{"compound": "monoclinic ordered GaSe0.25S0.75", "space_group": "C2/m", "system": "indium-on-gallium substitution (In_Ga) (site 4 of 4), 1 out of 24", "method": "r²SCAN+D3(BJ)", "lattice parameter a [Å]": 15.87, "length of lattice vector b [Å]": 3.644, "unit cell dimension c [Å]": 12.61, "average bond length at the dopant site (4 nearest neighbors) [Å]": 2.523, "relative change in mean atomic volume [%]": 0.870}
{"compound": "triclinic Sn3As2SeS5", "space_group": "P1", "system": "+0.5% (010) biaxial strain", "method": "DFT (PBEsol)", "lattice parameter a [Å]": 6.574, "length of lattice vector b [Å]": 6.771, "unit cell dimension c [Å]": 7.066, "ρ_calc [g/cm³]": 4.496, "average nearest-neighbor distance [Å]": 2.457, "smallest first-neighbour distance of arsenic [Å]": 2.275}
{"compound": "tetragonal Ta8Pd intermetallic", "space_group": "I4/mmm", "system": "at p = 3 GPa", "method": "r2SCAN meta-GGA", "lattice parameter a [Å]": 9.640, "unit cell dimension c [Å]": 3.368, "ρ_calc [g/cm³]": 16.49, "average nearest-neighbor distance [Å]": 2.821, "average nearest-neighbor distance at the 14-coordinate Ta site [Å]": 3.016}
{"compound": "rhombohedral Ga2SrB2O7", "space_group": "R32", "system": "germanium-on-gallium substitution (Ge_Ga), 12.5% Ge doping", "method": "r2SCAN meta-GGA", "lattice parameter a [Å]": 4.936, "unit cell dimension c [Å]": 25.10, "average bond length at the dopant site (4 nearest neighbors) [Å]": 1.892, "relative change in mean atomic volume [%]": 0.477}
{"compound": "Heusler SnVFe2", "observed": "a = 5.959 Å (diffraction)", "method": "r²SCAN+rVV10", "lattice parameter a [Å]": 6.015}
{"compound": "trigonal LiZrSe2 (lithium zirconium selenide)", "space_group": "P-3m1", "method": "r2SCAN meta-GGA", "lattice parameter a [Å]": 3.743, "unit cell dimension c [Å]": 6.666, "ρ_calc [g/cm³]": 5.257, "average nearest-neighbor distance [Å]": 2.728}
{"compound": "orthorhombic Fe3Pt2PdNi6 intermetallic", "space_group": "Pmm2", "method": "DFT (PBEsol)", "lattice parameter a [Å]": 3.613, "length of lattice vector b [Å]": 3.649, "unit cell dimension c [Å]": 10.82, "ρ_calc [g/cm³]": 11.82, "average nearest-neighbor distance [Å]": 2.516, "smallest first-neighbour distance of platinum [Å]": 2.552}
{"compound": "Mg3Cu4Sn", "space_group": "I4/mmm", "method": "r2SCAN meta-GGA", "remark": "doubtful: the k-mesh, or the interpolation on it, may be too coarse", "lattice parameter a [Å]": 4.374, "unit cell dimension c [Å]": 12.93}
{"compound": "orthorhombic CaMn2O4 (calcium manganese oxide)", "space_group": "Pbcm", "observed": "a = 3.155, b = 9.988, c = 9.677 Å (293 K, diffraction, on the paper's own axes)", "method": "r²SCAN+D4", "lattice parameter a [Å]": 3.151, "length of lattice vector b [Å]": 9.910, "unit cell dimension c [Å]": 9.651}
{"compound": "Pb4S2SeTe", "space_group": "Pmm2", "method": "r2SCAN meta-GGA", "lattice parameter a [Å]": 4.344, "length of lattice vector b [Å]": 6.202, "unit cell dimension c [Å]": 8.827}
{"compound": "cubic Mg2AuAg intermetallic", "space_group": "Fm-3m", "method": "r2SCAN meta-GGA", "lattice parameter a [Å]": 6.562, "ρ_calc [g/cm³]": 8.307, "average nearest-neighbor distance [Å]": 2.842, "shortest interatomic distance [Å]": 2.842}
{"compound": "tetragonal NdB4 (neodymium boride)", "space_group": "P4/mbm", "observed": "a = 7.219, c = 4.102 Å (tetragonal)", "method": "r²SCAN0", "lattice parameter a [Å]": 7.219, "unit cell dimension c [Å]": 4.109}
{"compound": "trigonal BaRuNiO6 (barium ruthenium nickel oxide)", "space_group": "P312", "method": "r2SCAN meta-GGA", "lattice parameter a [Å]": 5.068, "unit cell dimension c [Å]": 5.611, "ρ_calc [g/cm³]": 5.231, "average nearest-neighbor distance [Å]": 1.952}
{"compound": "rhombohedral Cd8S6SeTe", "space_group": "R3m", "system": "under uniaxial strain of -1% in the [0001] direction", "method": "r2SCAN meta-GGA", "lattice parameter a [Å]": 4.249, "unit cell dimension c [Å]": 82.31, "ρ_calc [g/cm³]": 5.026, "average nearest-neighbor distance [Å]": 2.567, "smallest first-neighbour distance of selenium [Å]": 2.625, "maximum first-shell Se–neighbour separation r_max [Å]": 2.626}
{"compound": "rhombohedral SbScO3", "space_group": "R3m", "method": "r2SCAN meta-GGA", "lattice parameter a [Å]": 5.857, "unit cell dimension c [Å]": 7.466, "ρ_calc [g/cm³]": 4.822, "average nearest-neighbor distance [Å]": 2.009, "average distance between Sc and its 6 nearest neighbours [Å]": 2.141}
{"compound": "rhombohedral LaYO2 (lanthanum yttrium oxide)", "space_group": "R-3m", "system": "at p = 1.5 GPa", "method": "r2SCAN meta-GGA", "lattice parameter a [Å]": 3.830, "unit cell dimension c [Å]": 19.44, "ρ_calc [g/cm³]": 5.241, "average nearest-neighbor distance [Å]": 2.239, "smallest first-neighbour distance of yttrium [Å]": 2.166, "maximum first-shell Y–neighbour separation r_max [Å]": 2.166}
{"compound": "β-Ga2O3", "space_group": "C2/m", "system": "at 5 GPa", "observed": "Ga2O3 (monoclinic beta, C2/m): a = 12.21, b = 3.04, c = 5.8 Å (on the paper's own axes); Ga2O3 (β, C2/m) at ambient pressure: density = 5.94 g/cm³", "method": "r2SCAN meta-GGA", "lattice parameter a [Å]": 12.13, "length of lattice vector b [Å]": 3.025, "unit cell dimension c [Å]": 5.789, "ρ_calc [g/cm³]": 6.037, "average nearest-neighbor distance [Å]": 1.854, "smallest first-neighbour distance of gallium [Å]": 1.828}
{"compound": "orthorhombic Ni4B3 (nickel boride)", "space_group": "Pnma", "system": "at p = 3 GPa", "observed": "Ni4B3 (Pnma): a = 11.954, b = 2.982, c = 6.568 Å (diffraction, on the paper's own axes); Ni4B3 (o-Ni4B3, orthorhombic, Pnma) at ambient pressure: density = 7.55 g/cm³", "method": "r2SCAN meta-GGA", "lattice parameter a [Å]": 11.80, "length of lattice vector b [Å]": 2.969, "unit cell dimension c [Å]": 6.492, "ρ_calc [g/cm³]": 7.802, "average nearest-neighbor distance [Å]": 1.979, "smallest first-neighbour distance of nickel [Å]": 2.001}
{"compound": "tetragonal Cr5Si3 (chromium silicide)", "space_group": "I4/mcm", "observed": "a = 9.188, c = 4.65 Å (T1 tetragonal)", "method": "optB88-vdW", "lattice parameter a [Å]": 9.076, "unit cell dimension c [Å]": 4.582}
{"compound": "CuAu-ordered InCuS2", "system": "-0.8% (001) biaxial strain", "observed": "unstrained InCuS2 (chalcopyrite, I-42d): density = 4.75 g/cm³; unstrained InCuS2 (P-4m2): a = 3.932, c = 5.498 Å (single crystal, single-crystal X-ray diffraction)", "method": "HSE06 hybrid DFT", "lattice parameter a [Å]": 3.913, "unit cell dimension c [Å]": 5.578, "ρ_calc [g/cm³]": 4.715, "average nearest-neighbor distance [Å]": 2.370, "smallest first-neighbour distance of sulfur [Å]": 2.336, "maximum first-shell S–neighbour separation r_max [Å]": 2.473}
{"compound": "A15 PbNb3", "space_group": "Pm-3n", "observed": "a = 5.333 Å (diffraction)", "method": "r2SCAN meta-GGA", "lattice parameter a [Å]": 5.352}
{"compound": "PH4Br", "space_group": "P4/nmm", "observed": "a = 6.042, c = 4.378 Å (tetragonal), density = 2.292 g/cm³ (288 K, buoyancy)", "method": "HSE06+D3", "lattice parameter a [Å]": 6.003, "unit cell dimension c [Å]": 4.355, "ρ_calc [g/cm³]": 2.432, "average nearest-neighbor distance [Å]": 1.605, "smallest first-neighbour distance of bromine [Å]": 2.625, "maximum first-shell Br–neighbour separation r_max [Å]": 2.625}
{"compound": "fluorite CdF2", "observed": "a = 5.388 Å (cubic)", "method": "r²SCANh", "lattice parameter a [Å]": 5.376}
{"compound": "tetragonal Os4FeGa5 intermetallic", "space_group": "P4/mmm", "system": "-0.8% (110) biaxial strain", "method": "DFT (PBEsol)", "lattice parameter a [Å]": 2.997, "unit cell dimension c [Å]": 14.70, "ρ_calc [g/cm³]": 14.66, "average nearest-neighbor distance [Å]": 2.557, "smallest first-neighbour distance of iron [Å]": 2.497, "maximum first-shell Fe–neighbour separation r_max [Å]": 2.523}
{"compound": "rhombohedral GeSbSe3", "space_group": "R-3", "method": "rVV10", "lattice parameter a [Å]": 6.928, "unit cell dimension c [Å]": 19.97, "ρ_calc [g/cm³]": 5.177, "average nearest-neighbor distance [Å]": 2.541}
{"compound": "stannite Cu2ZnGeSe4", "space_group": "I-42m", "system": "Ru substituting for Cu, 1 in 8", "method": "r2SCAN meta-GGA", "lattice parameter a [Å]": 5.595, "unit cell dimension c [Å]": 11.26, "average bond length at the dopant site (4 nearest neighbors) [Å]": 2.457, "relative change in mean atomic volume [%]": 1.166}
{"compound": "Ca2CoNiN2", "space_group": "P42/mnm", "system": "C substituting for N, 1 in 8", "method": "r2SCAN meta-GGA", "lattice parameter a [Å]": 5.010, "unit cell dimension c [Å]": 7.081, "average bond length at the dopant site (2 nearest neighbors) [Å]": 1.756, "relative change in mean atomic volume [%]": 0.795}
{"compound": "colquiriite-type AlSrLiF6", "observed": "a = 5.07, c = 10.19 Å (single crystal)", "method": "SCAN", "lattice parameter a [Å]": 5.041, "unit cell dimension c [Å]": 10.231}
{"compound": "orthorhombic Sr3CaAu6Ag2 intermetallic", "space_group": "F222", "system": "at p = 0.5 GPa", "method": "r2SCAN meta-GGA", "lattice parameter a [Å]": 7.613, "length of lattice vector b [Å]": 9.508, "unit cell dimension c [Å]": 16.36, "ρ_calc [g/cm³]": 9.535, "average nearest-neighbor distance [Å]": 2.899, "smallest first-neighbour distance of calcium [Å]": 3.255}
{"compound": "orthorhombic PbO2 (lead oxide)", "space_group": "Pnma", "observed": "PbO2 (P42/mnm): density = 9.38 g/cm³ (given as specific gravity)", "method": "r2SCAN meta-GGA", "lattice parameter a [Å]": 8.099, "length of lattice vector b [Å]": 3.522, "unit cell dimension c [Å]": 5.643, "ρ_calc [g/cm³]": 9.872, "average nearest-neighbor distance [Å]": 2.216, "smallest first-neighbour distance of lead [Å]": 2.206}
{"compound": "downeyite (SeO2)", "observed": "a = 8.322, c = 5.054 Å (139 K, diffraction), density = 4.161 g/cm³ (downeyite, X-ray)", "method": "r²SCAN+D3(BJ)", "lattice parameter a [Å]": 8.329, "unit cell dimension c [Å]": 5.073, "ρ_calc [g/cm³]": 4.189, "average nearest-neighbor distance [Å]": 1.687, "average distance between Se and its 3 nearest neighbours [Å]": 1.746}
{"compound": "cubic Ca3Ag8 intermetallic", "space_group": "Im-3m", "system": "palladium-on-silver substitution (Pd_Ag) (6-fold site), 1 out of 32", "method": "r2SCAN meta-GGA", "lattice parameter a [Å]": 9.904, "average bond length at the dopant site (6 nearest neighbors) [Å]": 2.773, "relative change in mean atomic volume [%]": -0.582}